- SrCaNb$_2$O$_6$ (Pmn2$_1$, No. 31), uniaxially strained by +2.25% along [010]: LAK theoretical band-gap energy 0.0 eV
- ordered Zr$_{0.5}$Ti$_{0.5}$O$_2$ (P2$_1$/c, No. 14): DFT-r2SCAN (remark: has imaginary modes; without LO-TO splitting) top zone-centre optical mode 795 1/cm; vs experimental value: Zr0.5Ti0.5O2 (alloy, Pbcn): highest zone-centre phonon = 799 cm⁻¹ (Raman spectroscopy)
- SmInS$_3$ (Pmc2$_1$, No. 26): r2SCAN+rVV10 B$_0$ 77 GPa
- a-Ta$_{0.75}$P$_{0.25}$: DFT-r2SCAN (remark: a learned potential made the glass) phonon heat capacity C$_v$(100 K) in the harmonic approximation 0.109 J/(g K), phonon heat capacity C$_v$(150 K) in the harmonic approximation 0.134 J/(g K), phonon heat capacity C$_v$(200 K) in the harmonic approximation 0.148 J/(g K), phonon heat capacity C$_v$(250 K) in the harmonic approximation 0.156 J/(g K), phonon heat capacity C$_v$(300 K) in the harmonic approximation 0.161 J/(g K), phonon heat capacity C$_v$(400 K) in the harmonic approximation 0.166 J/(g K)